Computed values

We ran r²SCAN on Au2Ca2Sc (P4/mbm) and found that its σ_abs/V for a small spherical nanoparticle in water at λ = 400–700 nm is 30 μm²/μm³ and its σ_abs/V for a small spherical nanoparticle in water at λ = 700–1350 nm is 5.0 μm²/μm³. We ran r²SCAN on the PSTh(101) surface (P4/nmm) (terminated by S over P) and found that its displacement of surface sulfur atoms away from the middle of the slab is -0.08 Å. We ran r²SCAN on Al2CoTa (P4/mmm) and found that its electronic DOS at the Fermi energy is 0.45 per eV per atom. When BRh6Ti2 (Fm-3m) is calculated with PBEsol, the theoretical band gap E_g is 0.00 eV. When B4Mn3 (Immm) is calculated with HSEsol, the a-axis lattice constant is 2.931 Å, the lattice parameter b is 3.023 Å and the unit-cell edge length c is 12.891 Å. Experimentally, B4Mn3 (Immm) has a = 2.96, b = 3.032, c = 12.86 Å (diffraction, on the paper's own axes). When R-3c Al2O3(01-12) on P3121 AlAsO4(01-12) is calculated with r2SCAN+rVV10 with HSE06 band edges, the VBM of Al2O3 relative to AlAsO4 is 0.66 eV and the CBM of Al2O3 relative to AlAsO4 is 2.63 eV. We ran WC on Pd5SbTi (P4/mmm) and found that its formation enthalpy is -0.51 eV atom⁻¹. When IPdTe (P42/mmc) is calculated with r2SCAN+rVV10, the mass per unit volume is 6.81 g/cc, the decomposition energy (negative if stable) is -36 meV atom⁻¹, the cohesive energy (E_coh) is 3.15 eV atom⁻¹ and the DOS at the Fermi level is 0.31 per eV per atom. We ran r²SCAN on Cu2Ga2MgSr (P-3m1) and found that its formation enthalpy is -0.33 eV atom⁻¹. When TiPt8 on InGaP2(001) is calculated with r2SCAN with HSE06 band edges (remark: this method failed its lab check), the barrier height Φ_Bn is 0.88 eV and the barrier height Φ_Bp is 0.85 eV. We ran r2SCAN+rVV10 on dilute-limit Ga incorporation in A7 Sb (remark: it replaces Sb) and found that its impurity solution energy relative to its pure element is 0.21 eV, its ΔH_sol at saturation is 0.63 eV and its solute-induced volume change is -13.0 Å³ per solute atom. We ran r²SCAN on CaGa2GePd (Imm2) and found that its plasma energy is 4.89 eV, its RMS Fermi velocity is 7.71 ×10⁵ m/s, its bulk resistivity × electron mean free path is 16.7 ×10⁻¹⁶ Ω m², its smallest principal plasma frequency is 4.68 eV, its maximum plasma frequency is 5.12 eV and its ρ_0λ along the best axis is 16.1 ×10⁻¹⁶ Ω m². We ran r²SCAN on PbB2S4 (Cccm) and found that its principal component of the electric field gradient at the lead site is 10.8 ×10²¹ V/m², its asymmetry parameter η of the Pb EFG tensor is 0.22, its principal component of the electric field gradient at the boron site is -0.076 ×10²¹ V/m², its asymmetry parameter η of the B EFG tensor is 0.31, its unsigned quadrupole coupling constant (QCC) of B is 0.074 MHz and its frequency of the uppermost B NQR line is 0.038 MHz. When CB electrons in O6SrV2 (C222) is calculated with r2SCAN + spin-orbit coupling, the Seebeck coefficient α for a doping density of 1e+18/cm³ at 600 K is -764 μV K⁻¹, the Seebeck coefficient α for a doping density of 1e+19/cm³ at 600 K is -565 μV K⁻¹, the Seebeck coefficient α for a doping density of 1e+20/cm³ at 600 K is -367 μV K⁻¹ and the Seebeck coefficient α for a doping density of 1e+21/cm³ at 600 K is -172 μV K⁻¹. When Ag2CaF8Tl (P2/m) is calculated with r²SCAN, the T_C is 35 K, the mean-field estimate of the ordering temperature is 96 K, the asymptotic Curie temperature is 96 K and the width of the magnon spectrum is 198 meV. When La8C3NCl4 (R-3m) is calculated with r²SCAN, the plasma energy is 3.02 eV, the RMS Fermi velocity is 4.31 ×10⁵ m/s, the bulk resistivity × electron mean free path is 26.4 ×10⁻¹⁶ Ω m², the smallest principal plasma frequency is 1.31 eV, the maximum plasma frequency is 3.58 eV and the ρ_0λ along the best axis is 19.3 ×10⁻¹⁶ Ω m².